MoN in contact with GaN(0001)
functional: r2SCAN with HSE06 band edges
remark: this method failed its lab check
Schottky barrier to the conduction band: 0.57 eV
Schottky barrier to the valence band: 2.59 eV

Pu2RhCu3 (R-3m)
functional: r²SCAN
principal component of the electric field gradient at the rhodium site: -9.13 ×10²¹ V/m²
asymmetry parameter of the electric field gradient at Rh: 0.19
principal component of the electric field gradient at the copper site: -4.21 ×10²¹ V/m²
asymmetry parameter of the electric field gradient at Cu: 0.23
magnitude of the Cu quadrupole coupling constant: 22.4 MHz
max. NQR freq. (Cu): 11.3 MHz

SrLa8Ir5 (C2/m, no. 12)
functional: r²SCAN
Fermi-level DOS including spin-orbit effects: 0.74 per eV per atom

Ho(SeO3)Cl (Pnma)
functional: r²SCAN
isochoric specific heat capacity (298 K): 0.368 kJ/(kg K)

NiIrCuGa (F-43m), (111) surface, ending in Ni over Cu
functional: r²SCAN
WF: 4.90 eV

ZrPd5Sb (P4/mmm, no. 123)
functional: r²SCAN
B0: 151 GPa

Co2NiPt3 (Cmmm, no. 65)
functional: r²SCAN
second-order elastic constant C44: 123 GPa
second-order elastic constant C55: 123 GPa
second-order elastic constant C66: 170 GPa

Ni2TiSn (Fm-3m, no. 225)
functional: vdW-DF3-opt2
ΔEf: -0.46 eV/atom
lab value: formation enthalpy = -187 kJ/mol (298 K, direct reaction calorimetry)

W2ReS5Te (Cm)
functional: r2SCAN+D3(BJ)
ΔEf: -0.64 eV/atom

TaSi2 in contact with AlSb(110)
functional: r²SCAN
interfacial energy: 1.60 J/m2

A15 V3Al
functional: r²SCAN
net magnetization: 0.00 μ_B/atom

SnAu2Sb (Pm)
functional: PBEsol
N(E) within ~0.2 eV of EF: 0.419 states/eV per atom
Fermi velocity averaged over the Fermi surface: 10.04 10⁵ m/s